| Compound | Space group | Theory | Result | expt. |
|---|---|---|---|---|
| orthorhombic LaIr₂Al₃ | Cmcm | r²SCAN | CIELAB lightness 76; redness (a*) 2; b* coordinate in CIELAB colour space 9; metric chroma C*ab 9 | - |
| rhombohedral In₅As₂P₃ | R3m | HSE06 | calculated min. direct gap 0.816 eV | In5As2P3 (alloy, F-43m): band gap 0.93 eV (film, 4 K, photoluminescence) |
| orthorhombic Sc₆CoGa₅ | Cmmm | r²SCAN | Sc-3d N(EF) per eV per Sc atom 0.68; Co-3d N(EF) per eV per Co atom 0.19; Ga-4s N(EF) per eV per Ga atom 0.020; Ga-4p N(EF) per eV per Ga atom 0.15 | - |
| tetragonal Ni₅Zn₂Al | I4/mmm | r²SCAN | principal EFG component Vzz at the Zn site -1.06 ×10²¹ V/m²; quadrupole asymmetry parameter for zinc 0.00; Zn quadrupolar coupling magnitude 3.13 MHz; highest ν_NQR(Zn) 0.940 MHz; principal EFG component Vzz at the Al site -0.09 ×10²¹ V/m²; quadrupole asymmetry parameter for aluminum 0.00 | - |
| rhombohedral Ba₈Pt₃Cu | R-3m | r2SCAN+rVV10 | shear modulus G 6.2 GPa; Young's modulus 16.2 GPa; Poisson ratio (ν) 0.31; mass density 5.37 g/cm^3; modulus of hydrostatic compression 13.5 GPa; elastic anisotropy index Aᵁ 1.5 | - |
| cubic ScTiCoRu | F-43m | r²SCAN | elastic stiffness constant C11 279 GPa; elastic stiffness constant C12 98.1 GPa; elastic stiffness constant C44 68.2 GPa | - |
| monoclinic V₅O₁₂ | C2 | r2SCAN+U | dNN(V–O) 1.58 Å | - |
| monoclinic Ag₂Rh₂TiS₆ | C2/m | r²SCAN | average QTAIM charge of Ag 0.52 e; average QTAIM charge of Rh 0.61 e; average QTAIM charge of Ti 1.89 e; average QTAIM charge of S -0.69 e | - |
| rhombohedral bismuth chromite | R-3c | r2SCAN+U shifted to the HSE06 gap | calculated offset of the absorption onset above the band gap 0.10 eV; lowest photon energy with direct absorption coefficient α_dir ≥ 10 μm⁻¹ 3.36 eV; α_dir(589 nm) 0.00 per μm; ideal solar cell efficiency for a 0.5 μm thick absorber with direct absorption only 7.4 % | - |
| cubic Y₃ScO | Pm-3m | HSEsol | calculated energy band gap 0.00 eV | - |
| P2Se3 | P-3m1 | RPA@r2SCAN | formation energy 0.13 eV atom⁻¹ | - |
| orthorhombic Nb₂V₃Mo₃ | Immm | r²SCAN | calculated energy band gap 0.00 eV | - |
| NaTlCa2Br6 | R3 | r2SCAN+rVV10 | formation energy -1.91 eV atom⁻¹ | - |
| rhombohedral Rh₂Zn₅ | R-3m | r²SCAN | ε2^inter(3 eV) 11; ε2^inter(5 eV) 9.3 | - |
| tetragonal Ba₂Pt₃AgSb₄ | P-4m2 | r2SCAN+rVV10 | ρλ product along the least favorable axis 41.4 ×10⁻¹⁶ Ω m² | - |
| tetragonal AgGaSiSe₄ | I-4 | PBEsol | lowest zone-center optical phonon frequency (negative if imaginary) 51.08 cm^-1; ⟨ε∞⟩ 8.395; zero-frequency electronic refractive index (directional average) 2.897; refractive index difference ne − no 0.009 | - |